hexagonal zinc(II) oxide (ZnO) [P6₃mc, hexagonal] / r2SCAN shifted to the HSE06 gap / calculated optical absorption onset relative to Eg 0.01 eV / direct optical absorption onset E_onset at 10 μm⁻¹ 3.09 eV / 589 nm absorption coefficient due to k-conserving transitions 0.00 per μm / limiting efficiency of a 0.5-micrometre-thick solar cell based on the direct absorption spectrum 13.3 %
tetragonal copper nickel selenide CuNi₃Se₄ [P-4m2, tetragonal] / DFT-r2SCAN / resistivity × MFP, worst axis 28.7 ×10⁻¹⁶ Ω m²
triclinic C₉H₈INO₂S [P-1, triclinic] / r2SCAN+rVV10 / average volume per atom 11.8 Å³ per atom [measured: volume 12.69 Å³/atom (298 K, diffraction)]
InAl2P2As [Imm2] / DFT-PBEsol (remark: without LO-TO splitting) / highest phonon wavenumber at q = 0 (without LO–TO splitting) 429 cm^-1
triclinic copper(II) trifluoromethanesulfonate (CuC₂S₂O₆F₆) [P-1, triclinic] / r2SCAN+rVV10 / B0 21 GPa
single-layer TiS₃ supported on Au(110) / r2SCAN+rVV10 with HSE06 band edges (remark: this method failed a lab check: a barrier's change between two contacts, against spectra) / electron injection barrier 0.214 eV / hole injection barrier 0.901 eV
monoclinic RbTmSiSe₄ [P2₁/m, monoclinic] / r2SCAN+rVV10 (remark: 4f levels left out) / energy above the convex hull 0.0 meV per atom / D_calc 5.09 g/cc
monoclinic C₁₈H₆F₆N₂O₄ [P2₁/c, monoclinic], vacant F site, Wyckoff position 4e at (0.33, 0.02, 0.72), chemical potentials fixed by the host's decomposition products / r2SCAN+rVV10 with HSE06 band edges (remark: further charges may be stable) / energy of defect formation with the Fermi level at the gap centre 1.44 eV
CsDyS2 [P63/mmc], at 300 K / r2SCAN+rVV10 / ω at 50% κph accumulation (100 nm grains) 60 cm^-1 / ω at 90% κph accumulation (100 nm grains) 114 cm^-1
tetragonal hafnium copper silicide HfCu₂Si₂ [P4/nmm, tetragonal] / DFT-r2SCAN / B0 145 GPa
cubic intermetallic Ba₂PdPtZn₆ [Fm-3m, cubic] / DFT-r2SCAN / DOS(EF) (with SOC) 0.39 per eV per atom
BaI₂(101)/InP(110) / r2SCAN+rVV10 with HSE06 band edges / valence band offset ΔEv (positive if lower in InP) -1.20 eV / conduction band offset ΔEc (positive if lower in InP) 1.32 eV
(10-1) monoclinic iron ruthenium oxide FeRuO₄ surface [P2₁/c, monoclinic], outermost layer 2 O, subsurface FeRu / DFT-r2SCAN / surface energy 1.20 J m⁻²
triclinic strontium nickel boride SrNi₃B₃ [P-1, triclinic] / DFT-r2SCAN / D_calc 5.41 g/cc / decomposition energy (negative if stable) 62 meV per atom / cohesive energy per atom 5.24 eV atom⁻¹ / DOS at the Fermi level 0.33 per eV per atom
rhombohedral Sn₃W(PO₄)₆ [R3, rhombohedral], evaluated at temperature T = 300 K / DFT-r2SCAN / ω at 50% κph accumulation (100 nm grains) 64 cm^-1
orthorhombic magnesium zinc silicide MgZnSi [Pnma, orthorhombic] / DFT-r2SCAN / average volume per atom 16.9 Å³ per atom
tetragonal Zn₂GeS₄ [I-42m, tetragonal], evaluated at temperature T = 600 K / DFT-r2SCAN / 100 × F_cubic/F_harmonic at classical thermal displacements 25 / percentage contribution of four-phonon processes to the scattering of heat-carrying phonons 18 / off-diagonal contribution to lattice thermal conductivity in percent 2
tetragonal aluminium arsenate (AlAsO₄) [I-4, tetragonal], (100) slab / r2SCAN+rVV10 / surface electron affinity (semilocal DFT) 5.21 eV / surface IE (semilocal DFT) 10.53 eV
NaTi2Cl6 [P-31m] / DFT-r2SCAN (remark: the magnetic order is undecided) / total magnetic moment per atom 0.33 μ_B/atom
monoclinic zirconium oxide, H interstitial defect adjacent to an O interstitial / DFT-HSE06 / E_bind (Hᵢ⁺ + Oᵢ⁰ ⇌ (Hᵢ–Oᵢ)⁺, energy cost of separating the pair) 0.18 eV / E_bind (Hᵢ⁺ + Oᵢ²⁻ ⇌ (Hᵢ–Oᵢ)⁻, energy cost of separating the pair) 1.01 eV / E_bind (Hᵢ⁻ + Oᵢ²⁻ ⇌ (Hᵢ–Oᵢ)³⁻, energy cost of separating the pair) -0.16 eV
Ga2GeSe [I-42d], Fe on Ga's site / r2SCAN with HSE06 band edges (remark: further charges may be stable) / ZPL (h⁺ capture at q = -1) 0.72 eV / Franck-Condon shift dFC for capture of a hole by a center of charge -1 0.09 eV / luminescence band maximum for radiative capture of a hole by the defect with charge -1 0.64 eV / PL FWHM (300 K, hole capture, initial charge -1) 0.16 eV
MgZnPtO4 [Imma] / DFT-HSE06 / calculated direct band gap 2.73 eV / calculated Eg^SOC 2.79 eV / D_calc 7.54 g/cc / decomposition energy (negative if stable) -26 meV per atom
cubic intermetallic Sr₅Ca₂₄ [I-43m, cubic] / DFT-r2SCAN / distance between nearest calcium atoms 3.66 Å / shortest Sr–Ca bond length 3.92 Å
(101) tetragonal intermetallic BaNiSn₃ surface [I4mm, tetragonal], outermost layer Sn, subsurface Ni / DFT-r2SCAN / work function Φ 4.55 eV
monoclinic sodium lithium strontium telluride NaLi₃Sr₂Te₄ [Cm, monoclinic] / DFT-PBEsol / harmonic mean of the directional hole effective masses 0.442 m₀ / polycrystalline shear modulus in the Voigt-Reuss-Hill approximation 16.96 GPa / Hill Young's modulus EH 42.70 GPa / Poisson's ratio (Voigt–Reuss–Hill average) 0.259 / longitudinal sound velocity vl (polycrystalline) 3.552 km/s
CeCuF5 [C2/c] / DFT-HSE06 / highest Ce on-site moment magnitude within atom-centered spheres 0.93 μ_B / highest Cu on-site moment magnitude within atom-centered spheres 0.84 μ_B
Ag2MgGeO4 [I-4], (100) surface, ending in O over O and Ag2MgGe / DFT-r2SCAN / displacement of surface oxygen atoms away from the middle of the slab -0.37 Å
InGaP₂(100) [zincblende (110)] covered by Ti₃Al(0001) / r2SCAN+rVV10 / shortest distance across the interface 2.32 Å / dipole potential step across the interface -0.270 eV
K2PbSnBr2Cl4 [P21/m], (10-1) surface / r2SCAN+rVV10 / surface energy 0.23 J m⁻²
Mn₀.₂₅Nb₀.₇₅B₂ [P6/mmm, hexagonal], configurationally random alloy / DFT-r2SCAN / E_f -0.64 eV atom⁻¹
C3H4I2O2 [P21/c], at 1.5 GPa / HSE06+D3 / calculated bandgap 3.73 eV
monoclinic intermetallic Ba₂Mg₂Ag [C2/c, monoclinic] / DFT-r2SCAN / Ba 5d PDOS at EF (states/eV/Ba atom) 1.33 / Ag 4d PDOS at EF (states/eV/Ag atom) 0.033